Tables give the first ionization energy of lanthanum as 538 kJ/mol. Cerium's first ionization energy is 534 kJ/mol. For praseodymium, the first ionization energy is 528 kJ/mol. The first ionization energy of the neodymium atom is 533 kJ/mol. The element promethium has a first ionization energy of 539 kJ/mol. Tables give the first ionization energy of samarium as 545 kJ/mol. For europium, the first ionization energy is 547 kJ/mol. For gadolinium, the first ionization energy is 593 kJ/mol. The first ionization energy of the terbium atom is 566 kJ/mol. For dysprosium, the first ionization energy is 573 kJ/mol.